Values from experiment

Q: What volume of the conventional unit cell has been measured for BaNaGaS3 (Pnma, 48 atoms per cell, 296 K, diffraction)?
A: 1190 Å³.

Q: What volume of the conventional unit cell has been measured for PW (Pnma, 8 atoms per cell, diffraction)?
A: 115 Å³.

Task: give the experimental result for URh2Ge2 (ThCr2Si2 type, I4/mmm, Z = 2, polycrystal).
Answer: volume of the conventional unit cell 169 Å³

Q: What volume of the conventional unit cell has been measured for SrAlGe (P-6m2, Z = 1, X-ray diffraction)?
A: 76 Å³.